First-principles data

Formula  Space group  System  Functional  Result  expt.
cubic ScMgCrH6  F-43m, No. 216  double counting: fixed, bands: r2scan, kelvin: 600  r2SCAN+DMFT at 600 K with a fixed double counting  magnetic ions' share of the states at the poorer edge of the gap by DMFT, taken as 0 if there is no gap or a wide band sets it 0.00 %  -
calcite-type FeBO3  R-3c  -  r2SCAN+U  calculated least direct gap slope with log volume -2.29 eV; log moment slope with log volume 0.09; hydrostatic bulk modulus 190 GPa  bulk modulus = 200.1 GPa (rhombohedral calcite-type, low-pressure high-spin, single crystal, 298 K, single-crystal XRD)